1. V7Te12 (C2/m): r²SCAN+rVV10 C<sub>46</sub> -0.7 GPa
2. zinc hexafluorotitanate (Fm-3m, #225): r²SCAN electron effective mass 29.00 mₑ
3. (101) silver(II) fluoride surface (I4/mcm, #140), 8.6 Å slab: r²SCAN work function 6.93 eV
4. In4Ga2Sb5As (P3m1): r²SCAN lowest Γ-point phonon frequency excluding acoustic modes (imaginary reported as negative) 25.32 cm^-1, mean phonon thermal conductivity κ<sub>ph</sub> at a temperature of 300 K 10.50 W m⁻¹ K⁻¹, κ<sub>L</sub> (⊥ c, 300 K) 11.71 W m⁻¹ K⁻¹, direction-averaged lattice contribution to the thermal conductivity at 300 K with every element isotopically pure 10.57 W m⁻¹ K⁻¹
5. GeSiO<sub>4</sub> (P3<sub>1</sub>21, #152): r²SCAN Fröhlich polaron constant α of conduction electrons 1.76, electron-polaron binding energy E<sub>b</sub> 147 meV, polaron mass for electrons 0.68 mₑ, ⟨ħω_LO⟩ 82 meV
6. BiMgF<sub>5</sub> (C2/c, #15): r²SCAN (remark: without LO-TO splitting) ω<sub>max</sub>(Γ) 552 cm^-1
7. Ca<sub>3</sub>Fe<sub>2</sub>Re<sub>2</sub>O<sub>12</sub> (P1, #1): Boltzmann equation in r²SCAN (remark: without scattering by electrons or spins) max-to-min anisotropy ratio of the phonon thermal conductivity at 300 K from r²SCAN BTE calculations 1.13, κ<sub>lat</sub> along the lowest-conductivity axis (T = 300 K, BTE, r²SCAN) 2.96 W m⁻¹ K⁻¹, r²SCAN-calculated mean κ<sub>ph</sub> at 300 K 3.16 W m⁻¹ K⁻¹
8. RbCr(SeO<sub>4</sub>)<sub>2</sub> (P-3, #147): r²SCAN formation energy -1.31 eV atom⁻¹
9. NaUO2Br2 (Amm2): r²SCAN+U shifted to the HSE06 gap absorption threshold for vertical transitions at α = 1 μm⁻¹ 4.60 eV, calculated absorption onset energy minus bandgap 0.92 eV, absorption threshold for vertical transitions at α = 10 μm⁻¹ 5.08 eV, direct optical absorption coefficient α at λ = 589 nm 0.00 per μm, ideal solar cell efficiency for a 0.5 μm thick absorber with direct absorption only 0.0 %
10. C<sub>13</sub>H<sub>10</sub>FNO (P2<sub>1</sub>, #4): r²SCAN+rVV10 nitrogen 2p occupation number per atom 3.7, occupied N 2p band center relative to the valence band maximum -6.27 eV, fluorine 2p occupation number per atom 5.3, occupied F 2p band center relative to the valence band maximum -6.69 eV
11. hafnium tetraiodide (C2/c, #15), Ta replacing Hf: r²SCAN+rVV10 with HSE06 band edges full width at half maximum of the emission band at 300 K for electron capture at charge +1 0.24 eV
12. (10-10) PtAg surface (P-3m1, #164), 9.6 Å slab: r²SCAN mean nearest-neighbour (NN) spacing 2.735 Å, slab thickness d between the centres of the outermost atoms 8.448 Å, closest atom–atom distance 2.677 Å
13. Ag2LiAsTe4 (I-4): GGA-PBEsol calculated band gap 0.00 eV
14. Ni<sub>2</sub>PdGa<sub>3</sub> (P4/mmm, #123): r²SCAN nickel 3d occupation number per atom 8.9, occupied Ni 3d band centre relative to E<sub>F</sub> -2.18 eV, palladium 4d occupation number per atom 9.3, occupied Pd 4d band centre relative to E<sub>F</sub> -3.77 eV, gallium 4s occupation number per atom 1.0, occupied Ga 4s band centre relative to E<sub>F</sub> -7.87 eV
15. Mg<sub>30</sub>CoMnO<sub>32</sub> (P4/mmm, #123): r²SCAN+U effective DOS N<sub>v</sub> (T = 300 K) 2.8e+20 cm^-3, ΔE to next VB (same spin) 0.00 eV, absolute energy difference between the majority- and minority-spin VBMs 1.10 eV
16. PbNb3S6 (P63/mcm): r²SCAN interband contribution to ε<sub>2</sub> at 3 eV 8.7, interband contribution to ε<sub>2</sub> at 5 eV 14
17. Ti2Se (P63/mmc), on the lattice of Ti2S: GGA-PBEsol lowest Γ-point phonon frequency excluding acoustic modes (imaginary reported as negative) 105.6 cm^-1
18. PbCrO(BO<sub>3</sub>) (Pnma, #62): r²SCAN+U (remark: without LO-TO splitting) ω<sub>max</sub>(Γ) 1303 cm^-1
19. Al<sub>10</sub>Si<sub>2</sub>O<sub>19</sub> (Cmc2<sub>1</sub>, #36): HSE calculated min. direct gap 5.36 eV, calculated E<sub>g</sub>^SOC 5.33 eV
20. BaZn<sub>2</sub>Sb<sub>2</sub> (Pnma, #62), holes: r²SCAN with spin–orbit coupling (remark: The undoped crystal's own electrons and holes change the coefficient by 10 μV/K or more up to 10¹⁹ per cm³ at 300 K, up to 10²⁰ at 600 K and up to 10²⁰ at 900 K, and the second set's often at heavier doping and lower temperature too. Those values, of which some even have their sign reversed, hang on the overlap, and on giving electrons and holes the same relaxation time. r2SCAN can close a real gap. HSE06 gives these bands a gap of 0.05 eV) thermoelectric power (TEP) at 600 K with doping of 1e+18 per cubic centimetre -54 uV/K, thermoelectric power (TEP) at 600 K with doping of 1e+19 per cubic centimetre -37 uV/K, thermoelectric power (TEP) at 600 K with doping of 1e+20 per cubic centimetre 89 uV/K, thermoelectric power (TEP) at 600 K with doping of 1e+21 per cubic centimetre 42 uV/K
21. InGa<sub>7</sub>As<sub>8</sub> (F-43m, #216), H interstitial: DD-RSH-CAM trap level E<sub>t</sub> − E<sub>v</sub> (+/−) 0.88 eV, trap depth E<sub>c</sub> − E<sub>t</sub> (+/−) 0.32 eV
22. BiInBa2As (P2_1/m, #11): r²SCAN+rVV10 In magnetic moment 0.03 μ_B
23. Sc<sub>6</sub>Ge<sub>2</sub>AsTe<sub>3</sub> (C2/m, #12): r²SCAN orbital-resolved DOS at E<sub>F</sub> for Sc 3d (eV⁻¹ per Sc atom) 0.40, orbital-resolved DOS at E<sub>F</sub> for Ge 4s (eV⁻¹ per Ge atom) 0.001, orbital-resolved DOS at E<sub>F</sub> for Ge 4p (eV⁻¹ per Ge atom) 0.061, orbital-resolved DOS at E<sub>F</sub> for As 4s (eV⁻¹ per As atom) 0.002, orbital-resolved DOS at E<sub>F</sub> for As 4p (eV⁻¹ per As atom) 0.035, orbital-resolved DOS at E<sub>F</sub> for Te 5s (eV⁻¹ per Te atom) 0.001
24. Cr (Im-3m): r²SCAN ZPE-induced relative change in equilibrium volume 0.71 % of volume, average atomic volume at 300 K 13.16 Å³ per atom, mass density at 300 K 6.56 g/cc, B<sub>static</sub> 105 GPa, bulk modulus at 0 K 102 GPa, bulk modulus at 300 K 99 GPa; vs measured: volume = 11.99 Å³/atom (diffraction), density = 7.2 g/cm³ (bcc), bulk modulus = 162 GPa (bcc, single crystal, 300 K, adiabatic)
25. CaAl2SiO6 (Cc), Mn on Al's site, site 4a at 0.3 0.4 0.97: r²SCAN with HSE06 band edges (remark: further charges may be stable) number of unpaired electrons (q = +2) 2, number of unpaired electrons (q = +1) 3, number of unpaired electrons (q = 0) 4, number of unpaired electrons (q = -1) 5, number of unpaired electrons (q = -2) 4
26. Zn4Ta2O9 (Pbcn): r²SCAN average net Bader charge per Zn atom 1.39 e, average net Bader charge per Ta atom 2.97 e, average net Bader charge per O atom -1.28 e
27. Ta4Ir5Al (Pmmm): r²SCAN mean atomic volume 15.5 Å³ per atom
28. Al4As2S3 (Cmc21): HSE calculated min. direct gap 3.80 eV
29. Ba<sub>2</sub>ZnO<sub>3</sub> (C2/c, #15), vacant Ba site, crystallographic site 8f, atomic coordinates (0.23, 0.21, 0.35): r²SCAN with HSE06 band edges (remark: further charges may be stable) number of unpaired electrons (q = -1) 1, number of unpaired electrons (q = -2) 0.00
30. In<sub>3</sub>Ga<sub>2</sub>P<sub>4</sub>As (Imm2, #44), (001) biaxial strain, ε = -1.5%: HSE mean atomic volume 23.6 Å³ per atom
31. W<sub>2</sub>CrMn<sub>3</sub> (R-3m, #166): r²SCAN tungsten 5d occupation number per atom 5.0, occupied W 5d band centre relative to E<sub>F</sub> -2.72 eV, chromium 3d occupation number per atom 5.2, occupied Cr 3d band centre relative to E<sub>F</sub> -2.81 eV, manganese 3d occupation number per atom 5.8, occupied Mn 3d band centre relative to E<sub>F</sub> -2.55 eV
32. Ba<sub>2</sub>CoRuO<sub>6</sub> (C2/m, #12): r²SCAN+U and HSE06 maximum polar-mode LO frequency ω<sub>LO</sub> 715 cm^-1